Simulation summary

BiGaO3 (Pmc21) | HSE06 hybrid DFT | calculated band gap: 3.65 eV
cubic Be4FeSi (F-43m, #216) | r2SCAN meta-GGA | calculated band gap: 0.87 eV
orthorhombic barium zincate (BaZnO2) (Pna2_1, #33), (100) face, 15.8 Å thick layer | DFT (PBEsol) | calculated band gap: 1.76 eV
C6H7N3O2 (P21/c) | HSE06 hybrid DFT | calculated band gap: 2.77 eV
triclinic AlInLi2S3Se (P1, #1), biaxial ε∥ = -1.6%, (001) plane | HSE06 hybrid DFT | calculated band gap: 3.77 eV
tetragonal AuIrSr4 (P4/mmm, #123) | HISS | calculated band gap: 0.00 eV
hexagonal HgSSeZn (P6_3mc, #186) | HSE06 hybrid DFT | calculated band gap: 1.20 eV
layered perovskite strontium pyroniobate (Cmc2_1, #36) | HSEsol | calculated band gap: 4.14 eV [measured: band gap 3.9 eV (layered perovskite)]
orthorhombic phospham (PN2H) (P2_12_12_1, #19) | HSE06 hybrid DFT | calculated band gap: 6.27 eV
CrF7MgNa2 weberite | HSE06 hybrid DFT | calculated band gap: 5.93 eV
Li6Zn13O16 (P-43n) | r2SCAN meta-GGA | calculated band gap: 1.94 eV
cubic Ba2FeO6Ru (Fm-3m, #225), -1.5% axial strain in the [111] direction | HSE06 hybrid DFT | calculated band gap: 1.37 eV
orthorhombic IrRh3RuV (Amm2, #38) | r2SCAN meta-GGA | calculated band gap: 0.00 eV
hexagonal praseodymium(III) oxide | B3LYP (remark: 4f levels left out) | calculated band gap: 5.54 eV [measured: band gap 3.5 eV (optical spectra)]
tetragonal Fe2Mn2Ni3Pt (I4mm, #107) | DFT (PBEsol) | calculated band gap: 0.00 eV
Sc3PtO (Pm-3m) | DFT-LDA | calculated band gap: 0.00 eV
tetragonal AuBaCuGe2 (I-4m2, #119) | SCAN+rVV10 | calculated band gap: 0.00 eV
tetragonal Ni2Si2Zr (P4/nmm, #129) | HSE06 hybrid DFT | calculated band gap: 0.00 eV
rhombohedral Ga3Rh4Sc (R-3m, #166), (10-10) face, 5.0 Å thick layer | HSE06 hybrid DFT | calculated band gap: 0.00 eV
zinc-blende gallium antimonide (F-43m, #216), biaxial ε∥ = +0.8%, (111) plane | SCAN0 | calculated band gap: 1.25 eV [measured: unstrained GaSb (zinc blende, F-43m): band gap 0.72 eV (300 K, optical absorption)]
rhombohedral MnSc3Se6 (R-3, #148) | HSE06 hybrid DFT | calculated band gap: 0.50 eV
tetragonal Ba2Ca2Sb2Se (I4/mmm, #139) | r2SCAN meta-GGA | calculated band gap: 0.82 eV
monoclinic K3Np2S6Ti (C2/m, #12) | HSE06 hybrid DFT | calculated band gap: 1.13 eV
orthorhombic As4Sc5Se (Immm, #71) | r2SCAN meta-GGA | calculated band gap: 0.00 eV
tetragonal GaRh4TiZn2 (P4/mmm, #123) | r2SCAN meta-GGA | calculated band gap: 0.00 eV
tetragonal magnesium thioaluminate (MgAl2S4) (P-42m, #111) | DFT (PBEsol) | calculated band gap: 2.84 eV [measured: MgAl2S4 (Pnma): optical gap 4.33 eV (at 13 K, by optical absorption, on a single crystal)]
wolframite indium tantalate, under +6.75% shear between [100] and [010] | DD-r2SCANH | calculated band gap: 6.22 eV
Sn5SiN8 (Pm) | r2SCAN meta-GGA | calculated band gap: 0.94 eV
UIr (P21/c), +3% uniaxial strain along [010] | DFT (PBEsol) | calculated band gap: 0.00 eV [measured: unstrained UIr (P21/c): band gap 0 eV (a metal, no gap)]
tetragonal GeNiSi2Sr (I4mm, #107) | HSE06 hybrid DFT | calculated band gap: 0.00 eV
orthorhombic AlCrSe3 (Cmc2_1, #36) | PBEsol0 | calculated band gap: 1.82 eV
La2MgTcO6 (C2/m) | r2SCAN meta-GGA | calculated band gap: 1.87 eV